First-principles data

## BeCdSnGeP4 (I-4, no. 82)
MACE-MPA-0 (machine-learned potential) results
bulk modulus: 63 GPa

## AgTeF5 (Pnma, no. 62)
HSE results
computed least direct gap: 5.34 eV
computed band gap with spin-orbit coupling: 5.16 eV
computed least direct gap with spin-orbit coupling: 5.17 eV

## PdRhO4 (P2_1/c, no. 14)
r²SCAN results
elastic constant (C11): 359 GPa
elastic constant (C12): 179 GPa
elastic constant (C13): 153 GPa
elastic constant (C22): 258 GPa
elastic constant (C23): 154 GPa
elastic constant (C33): 398 GPa

## AgZn2Ga (Imm2)
r²SCAN results
permittivity at 633 nm (ε1): -30
permittivity at 633 nm (ε2): 26

## beta-oxalic acid, at 2 GPa
MACE-MPA-0+D3(BJ) (machine-learned potential) results
remark: doubtful: it relaxed to a cell whose proportions differ from the given one's by over 8%
lowest optical phonon at the zone centre (negative if imaginary): 31.06 cm⁻¹

## KSr4P2I3 (R-3m, no. 166), start: r²SCAN
GW (G0W0@r2SCAN) results
computed band gap: 3.0 eV

## Sr2La10Ga10HfSiO36 (P3, no. 143)
r²SCAN results
volume: 12 Å³/atom

## GdC2 (I4/mmm)
r²SCAN results
mean Bader basin volume (Gd): 15.8 Å³
mean Bader basin volume (C): 13.8 Å³

## CuAl(10-1) [C2/m]/NiSi2(110) [Fm-3m] junction
r2SCAN+rVV10 results
work of separation: 2.03 J/m²
shortest distance across: 2.23 Å
contact potential: -0.171 eV

## Rb3Tl3PbCl8 (R-3m, no. 166)
r2SCAN shifted to the HSE06 gap with spin–orbit coupling results
refractive index at 589 nm (across c): 1.86
refractive index at 589 nm (along c): 1.84

## C11H7Cl3N2O (P-1)
r2SCAN+rVV10 results
electron effective mass: 5.30 m_e

## Rb2NaTl3Cl6 (C2/m, no. 12)
HSE results
computed least direct gap: 4.50 eV
computed band gap with spin-orbit coupling: 4.31 eV
computed least direct gap with spin-orbit coupling: 4.33 eV

## Cu3Se2 contact to SiGe(001)
r²SCAN results
interface energy: 0.44 J/m²

## BaSrTiO4 (I4mm, no. 107)
r²SCAN results
elastic constant (C11): 232 GPa
elastic constant (C12): 69.7 GPa
elastic constant (C13): 73.9 GPa
elastic constant (C33): 195 GPa
elastic constant (C44): 49.6 GPa
elastic constant (C66): 89.8 GPa

## K2LiLuH6 (Fm-3m, no. 225)
an estimate of Ce³⁺'s light (PBEsol ΔSCF and a learned potential's force constants, scaled to measurement) results
remark: in a strongly distorted host
estimated energy of Ce³⁺'s 5d-4f emission: 1.47 eV

## CaO2 (calcium peroxide) (C2/c, no. 15), n-type carriers
r2SCAN with spin–orbit coupling results
Seebeck coefficient at 600 K (doping 1e+18 per cm³): -741 μV/K
Seebeck coefficient at 600 K (doping 1e+19 per cm³): -543 μV/K
Seebeck coefficient at 600 K (doping 1e+20 per cm³): -346 μV/K
Seebeck coefficient at 600 K (doping 1e+21 per cm³): -156 μV/K

## KAsF6 (potassium hexafluoroarsenate) (R-3m, no. 166), O_F
r2SCAN with HSE06 band edges results
unpaired electrons (charge +2): 1
unpaired electrons (charge 0): 1
unpaired electrons (charge -1): 0.00

## Ir(111) in contact with YF3(010)
r2SCAN+rVV10 results
remark: this method failed a lab check: a work of adhesion's change between two substrates
work of separation: 0.410 J/m²
work of adhesion (at most twice the metal's surface energy): 0.410 J/m²
contact angle: 149 degrees

## CdO (cadmium oxide) (P3m1, no. 156)
r²SCAN results
rms displacement along one axis at 298 K (Cd): 0.129 Å
rms displacement along one axis at 298 K (O): 0.127 Å

## Ti3CTe3 (P21/m)
r²SCAN results
field gradient Vzz (C): -0.80 ×10²¹ V/m²
field gradient's asymmetry (C): 0.24

## ScTi2N2 (Immm, no. 71)
r2SCAN+DMFT at 600 K with no U on the anions results
weight of the conductivity under 0.5 eV by DMFT, as a share of the bands': 93 %
daylight transmittance of a 10 nm film by DMFT: 32 %
solar absorptance of a metal's flat surface by DMFT: 49 %
absorption coefficient at 633 nm by DMFT: 47.8 per μm
reflectance at 633 nm by DMFT: 44 %
paramagnet's gap in DMFT's optics: 0.0 eV

## Pb2Sb2O7 (lead antimonate) (I4_1md, no. 109)
r²SCAN results
magnetic moment: 0.0 μB/atom

## MgCu8Sn3 (P3m1, no. 156)
r²SCAN results
resistivity times mean free path along worst axis: 16.1 ×10⁻¹⁶ Ω m²

## MgZrO3 (magnesium zirconate) (R3c, no. 161), positive charge carriers (holes)
HSE06 with spin–orbit coupling results
highest power factor over relaxation time (300 K): 36 ×10¹⁰ W/(m K² s)
highest power factor over relaxation time (600 K): 38 ×10¹⁰ W/(m K² s)
highest power factor over relaxation time (900 K): 36 ×10¹⁰ W/(m K² s)